[DFT-r2SCAN] monoclinic calcium molybdenum oxide Ca2MoO5 (space group C2, monoclinic) (remark: signs depend on the cell's orientation): e14 = -0.05 C/m2, e16 = -0.04 C/m2, e21 = 0.01 C/m2, e22 = 0.62 C/m2, e23 = -0.16 C/m2, e25 = 0.09 C/m2
[r2SCAN+rVV10 with HSE06 band edges] hexagonal MoSe2(0001) covered by tetragonal Ba2CaWO6(101): barrier height for holes going from the film to the substrate = 0.489 eV, barrier height for electrons going from the substrate to the film = 3.33 eV
[DFT-PBEsol] orthorhombic As5In7Sb2 (space group Immm, orthorhombic), neutral In vacancy (V_In) (site 2 of 4), calculated in a cell of 28 atoms: density of states within about 0.4 eV of the Fermi energy = 0.562 states/eV per atom
[r2SCAN+rVV10] triclinic C18H22N4O6 (space group P-1, triclinic): ratio of bulk to shear moduli (K/G) = 2.44, longitudinal wave velocity = 3.93 km/s, shear-wave speed cs = 2.02 km/s, vm = 2.27 km/s, Debye temperature θD = 329 K, κL,min = 1.1 W/(m K)
[DFT-PBEsol] monoclinic copper cadmium gallium sulfide CuCdGaS3 (space group Cm, monoclinic): volume = 20 Å³ per atom
[r2SCAN+rVV10] monoclinic C17H16O4S (space group Cc, monoclinic): E_form = -0.2 eV atom⁻¹
[r2SCAN+rVV10] α-Al(111)/orthorhombic BeSiN2(100), coincidence cell 3: minimum atom–atom distance between film and substrate = 1.91 angstrom, interfacial dipole energy = -0.115 eV
[DFT-r2SCAN] trigonal CaGeO6W (space group P-31c, trigonal), at T = 600 K: κL = 2.6 W/(m K), isotopically pure lattice thermal conductivity = 2.6 W/(m K), lattice thermal conductivity at a crystallite size of 100 nm = 2.2 W/(m K), lattice contribution to the thermal diffusivity = 0.86 mm²/s, volumetric heat capacity at constant volume = 3.07 MJ/(m³ K), heat-capacity-weighted anharmonic linewidth (% of frequency) = 5.7
[r2SCAN with HSE06 band edges] tetragonal barium strontium fluoride BaSr2F6 (space group I4/mmm, tetragonal), Sm at the Sr position (Sm_Sr) (remark: 4f levels left out): (+/0) charge transition level above the VBM = 7.81 eV, donor ionization energy (+/0) = 0.85 eV
[DFT-r2SCAN] Lu(SeO3)F (space group P21/m): Lu 5d orbital occupancy per atom = 1.1, normalized first moment of the occupied Lu 5d projected density of states about the VBM = -3.68 eV, Lu 4f orbital occupancy per atom = 14, normalized first moment of the occupied Lu 4f projected density of states about the VBM = -1.93 eV, Se 4p orbital occupancy per atom = 2.1, normalized first moment of the occupied Se 4p projected density of states about the VBM = -4.79 eV
[r2SCAN+rVV10] orthorhombic LaCrO3(110)/hexagonal WSe2(0001): minimum atom–atom distance between film and substrate = 3.17 angstrom, interfacial dipole energy = -0.215 eV
[r2SCAN+rVV10] monoclinic rubidium lithium tin selenide RbLiSnSe2 (space group C2/m, monoclinic): volume = 29 Å³ per atom
[DFT-r2SCAN] tetragonal Ba2F5Ga3O16Te6 (space group P4/mbm, tetragonal): average Bader charge of Ba = 1.71 e, average Bader charge of Ga = 2.11 e, average Bader charge of Te = 2.41 e, average Bader charge of O = -1.26 e, average Bader charge of F = -0.81 e
[r2SCAN+U+rVV10] triclinic MnC6O6N2H6S2F6 (space group P-1, triclinic): hull distance = 286 meV per atom, mass density = 2.14 g/cm^3
[r2SCAN+SOC] Pt2CdZn (space group P4/mmm), electrons (remark: The undoped crystal's own electrons and holes change the coefficient by 10 μV/K or more up to 10²¹ per cm³ at 300 K, up to 10²¹ at 600 K and up to 10²¹ at 900 K, and the second set's often at heavier doping and lower temperature too. Those values hang on the overlap, and on giving electrons and holes the same relaxation time): thermopower at 300 K for a doping level of 1e+18 cm⁻³ = 0 μV K⁻¹, thermopower at 300 K for a doping level of 1e+19 cm⁻³ = 0 μV K⁻¹, thermopower at 300 K for a doping level of 1e+20 cm⁻³ = 0 μV K⁻¹, thermopower at 300 K for a doping level of 1e+21 cm⁻³ = 0 μV K⁻¹
[DFT-r2SCAN] tetragonal ZrNbSn intermetallic (space group I4/mmm, tetragonal): magnitude of the Nb quadrupole coupling constant = 22.6 MHz, position of the highest-frequency peak in the niobium NQR spectrum = 3.68 MHz, EFG tensor eigenvalue Vzz for Sn = -3.22 ×10²¹ V/m², η of the EFG at Sn = 0.00
[DFT-r2SCAN] orthorhombic lanthanum copper silicide La3Cu2Si3 (space group Cmcm, orthorhombic): R at λ = 450 nm = 43 %, R at λ = 550 nm = 46 %, R at λ = 633 nm = 50 %, R at λ = 650 nm = 50 %
[r2SCAN shifted to the HSE06 gap] tetragonal HLaLiSb (space group P4/nmm, tetragonal): computed offset of the absorption onset above the band gap = 0.73 eV, optical absorption edge at 10 μm⁻¹ (direct transitions only) = 1.42 eV, absorption coefficient at 589 nm from direct transitions = 40 per μm, limiting efficiency of a 0.5-micrometre-thick solar cell based on the direct absorption spectrum = 5.9 %
[r2SCAN+rVV10] rhombohedral AsGa4PSb2 (space group R3m, rhombohedral), under 1.5 GPa: volume = 24 Å³ per atom
[DFT-r2SCAN] orthorhombic Ta3Nb intermetallic (space group Cmcm, orthorhombic): dNN(Ta–Nb) = 2.85 angstrom, shortest Ta–Ta bond length = 2.85 angstrom
[r2SCAN+rVV10] Rb3Re2NCl10 (space group I4/mmm): volume = 27 Å³ per atom
[DFT-r2SCAN] rhombohedral zirconium oxide Zr3O (space group R32, rhombohedral): volume = 18 Å³ per atom; vs experiment: Zr3O (R-3c): volume 17.83 Å³/atom (diffraction)
[DFT-r2SCAN] orthorhombic Al3Hf2Ir2NiTi (space group Amm2, orthorhombic) (remark: metallic, and in good metals electrons carry most of the heat): ratio of bulk to shear moduli (K/G) = 1.96, longitudinal wave velocity = 5.27 km/s, shear-wave speed cs = 2.91 km/s, vm = 3.24 km/s, Debye temperature θD = 384 K, κL,min = 0.98 W/(m K)
[AMSET without the carriers' screening of phonons (r2SCAN's bands fitted to HSE06's, with spin-orbit coupling)] Cu4HfSe4 (space group I-42m): relative contribution of polar optical phonons to electron scattering in the pure crystal at 600 K = 90 %, AMSET peak σS² along the most favourable axis divided by σS² along the least favourable axis at equal n-type doping and 600 K = 2.0, AMSET power factor at 600 K and optimal electron doping along the most favourable axis = 27.0 μW/(cm K²), electrical conductivity at an electron concentration of 10¹⁹ cm⁻³ and 600 K (AMSET) = 86 S/cm, electron drift mobility μ computed using AMSET at a carrier density of 10¹⁹ cm⁻³ and 600 K = 53 cm2/V·s
[DFT-PBEsol] tetragonal lanthanum nickel oxide La3Ni2O6 (space group I4/mmm, tetragonal), under 8 GPa: computed band gap = 0.0 eV
[DFT-r2SCAN] CaGe (space group Cmcm): Ge 4s orbital occupancy per atom = 1.6, germanium 4s band centre (filled states only, Fermi level at zero) = -8.73 eV, Ge 4p orbital occupancy per atom = 3.6, germanium 4p band centre (filled states only, Fermi level at zero) = -2.66 eV
[r2SCAN+U] monoclinic calcium manganese zirconium oxide Ca2MnZrO6 (space group P21/c, monoclinic), at T = 600 K: κL = 3.3 W/(m K), isotopically pure lattice thermal conductivity = 3.3 W/(m K), lattice thermal conductivity at a crystallite size of 100 nm = 2.9 W/(m K), lattice contribution to the thermal diffusivity = 1.0 mm²/s, volumetric heat capacity at constant volume = 3.33 MJ/(m³ K), heat-capacity-weighted anharmonic linewidth (% of frequency) = 4.2
[DFT-r2SCAN] monoclinic magnesium cadmium telluride MgCdTe2(010) surface (space group Cm, monoclinic), 4.6 Å thick film: surface energy per unit area = 0.3 J m⁻²
[DFT-r2SCAN] orthorhombic hafnium cobalt phosphide Hf3Co4P4 (space group Immm, orthorhombic): bare plasma frequency ωpl = 1.76 eV, root mean square (RMS) electron velocity on the Fermi surface = 2.62 ×10⁵ m/s, ρλ = 46.5 ×10⁻¹⁶ Ω m², smallest principal plasma frequency = 1.23 eV, highest plasma frequency ωp in any direction = 2.13 eV, figure of merit ρλ along the optimal transport axis = 32.7 ×10⁻¹⁶ Ω m²
[DFT-r2SCAN] tetragonal Mg2Ag2Sn intermetallic (space group P4/mbm, tetragonal): N(EF) = 0.31 per eV per atom
[DFT-r2SCAN] trigonal scandium chromium oxide Sc4Cr2O9 (space group P-3c1, trigonal): mass density = 4.30 g/cm^3, decomposition energy (negative if stable) = 61 meV per atom, cohesion energy = 6.57 eV atom⁻¹
[DFT-r2SCAN] cubic SrHfIrAl intermetallic (space group F-43m, cubic): lowest zone-centre optic mode frequency (negative when imaginary) = 109.4 1/cm